Calculated properties

Experiment gives YCuO2 (phase not stated) an optical gap of 3.5 eV. Within r2SCAN, YCuO2 (P4/nmm) is found to have a computed band gap of 0.17 eV. As measured, LaRu2Si2 (I4/mmm) has a band gap of 0 eV (ThCr2Si2 type, a metal, no gap). Within optB88-vdW, LaRu2Si2 (I4/mmm) is found to have a computed band gap of 0.00 eV. Within r2SCAN+rVV10, KCu5Te3 (P3m1) is found to have a formation energy from the elements of -0.15 eV/atom. LuIrP (Pnma) was studied in r2SCAN, where its bandwidth of hyperbolic dispersion equals 0.00 eV, its C*ab equals 4, its lightness in CIE L*a*b* colour space equals 72, its colour coordinate a* equals 4, its b* value equals 3 and its smallest principal value of ħω_p equals 2.22 eV. Within PBEsol+DMFT at 600 K with a fixed double counting, VNiAs (Pnma) is found to have a magnetic-ion contribution to the states at the poorer edge of the DMFT gap (0 if there is no gap or a wide band sets it) of 0.0 %. Within r2SCAN+rVV10, Sr2CaMgSn2 (P4_2/nmc) is found to have a conduction-band effective mass of 0.40 mₑ. When W (Im-3m) is measured, the Poisson's ratio is 0.28 (polycrystal, 295 K), the longitudinal speed of sound is 5220 m/s, or 5.22 km/s (298 K, annealed), the transverse speed of sound is 2840 m/s (bcc) and the Debye temperature is 315 K (calorimetric, fit at T near theta/2). body-centered cubic W was studied in PBEsol, where its Poisson's ratio νH in the Hill approximation equals 0.292, its longitudinal acoustic velocity (polycrystalline average) equals 5.252 km s⁻¹, its polycrystalline transverse sound velocity equals 2.845 km s⁻¹ and its elastic Debye temperature θD equals 377.3 K. MgSnO2 (R3m) was studied in r2SCAN, where its crystallographic density Dx equals 4.725 g/cm³, its average distance from each atom to its closest neighbor equals 2.052 Å, its cell parameter a equals 3.300 Å and its average distance from the Sn site to its 4 nearest neighbors equals 2.391 Å. Cs2SrH2F2 (I4/mmm) was studied in r2SCAN+rVV10, where its atomic volume equals 24.7 Å^3/atom. Within PBE0, Cs2MgCdH6 (Fm-3m) is found to have a formation energy from the elements of -0.12 eV/atom. ZrCu2Cd (Fm-3m) was studied in r2SCAN, where its formation energy from the elements equals -0.17 eV/atom. A sheet of W3S5Se (Cm) (1 layer) was studied in PBE+D3(BJ), where its cleavage energy equals 0.55 J/m^2. Within r2SCAN, for the best-conducting or the mean polarisation, Ta4ReP5 (I4/m) is found to have a lowest plasmon energy for the most conductive or the average polarisation of 22.41 eV. Within PET-MAD-S 1.6 (machine-learned potential), rock-salt ScS (Fm-3m) (remark: without LO-TO splitting) is found to have a maximum zone-center phonon frequency (no LO-TO splitting) of 324 cm-1. Within PBE, Li2(N3)Cl (P4_2/mmc) is found to have a crystallographic density Dx of 1.35 g/cm³, an E_compound − E_competing phases of 17 meV atom⁻¹ and a cohesive energy (E_coh) of 4.11 eV/atom. Within PET-MAD-S 1.6 (machine-learned potential), α-Ta2C (P-3m1) ((0001) in-plane biaxial strain of -1.2%) is found to have a minimum optical phonon frequency ω_min at the Γ point (imaginary modes negative) of 113.2 cm-1. Within GFN1-xTB (tight binding), B2NP (P3m1) (-0.75% biaxial strain in the (0001) plane) is found to have a computed band gap of 1.31 eV. Within r2SCAN, for the best-conducting or the mean polarisation, KLi5Sn2 (R-3m) is found to have a lowest plasmon energy for the most conductive or the average polarisation of 1.80 eV. TeSe3O8 (Pm) was studied in r2SCAN, where its crystallographic density Dx equals 4.55 g/cm³, its E_compound − E_competing phases equals 25 meV atom⁻¹ and its cohesive energy (E_coh) equals 3.49 eV/atom. Hf4Ti2CN5 (P-3m1) was studied in PET-OMAD-S (machine-learned potential), where its formation energy from the elements equals -1.67 eV/atom. AgBaSF (P4/nmm) was studied in HSE06, where its computed band gap equals 2.52 eV. Within r2SCAN, Rb2TiF6 (P6_3mc) is found to have an electronic part of the relative permittivity (εel) of 2.20, a lowest zone-center optical phonon frequency of 49 cm-1 and an ω_max(Γ) with LO–TO splitting of 655 cm-1. Within PET-OMat-S+D3(BJ) (machine-learned potential), a 2D form of 1T-SnSe2 (P-3m1) (layer number N = 1) is found to have a cleavage energy of 0.37 J/m^2. When RbH (Fm-3m) is measured, the volume is 27.35 Å³/atom (298 K, diffraction). rock-salt RbH (Fm-3m) was studied in MS2, where its atomic volume equals 27.1 Å^3/atom. Within PBEsol, In2GaN3 (I4/mmm) (remark: doubtful: the gap is so narrow that the bands may be inverted) is found to have a conduction-band effective mass of 0.09 mₑ. MoRuCo2 (P4/mmm) was studied in PBE, where its minimum optical phonon frequency ω_min at the Γ point (imaginary modes negative) equals 138.8 cm-1. K2BaPb (P6_3/mmc) was studied in r2SCAN+rVV10, where its formation energy from the elements equals -0.31 eV/atom. Within r2SCAN, Pd3Sn2S2 (R-3m) is found to have an atomic volume of 19.4 Å^3/atom. InGa2P2As (P3m1) was studied in PET-OMat-S (machine-learned potential) (remark: without LO-TO splitting), where its maximum zone-center phonon frequency (no LO-TO splitting) equals 346 cm-1. As measured, YOF (R-3m) at ambient pressure has a band gap of 7.2 eV (powder). rhombohedral YOF (at 5 gigapascals) was studied in HSE06, where its computed direct gap Eg,dir equals 6.805 eV. Pd2TiTe2 (P-4m2) was studied in PBEsol, where its formation energy from the elements equals -0.54 eV/atom. Sr2BiNbO6 (R3) was studied in r2SCAN, where its atomic volume equals 15.5 Å^3/atom.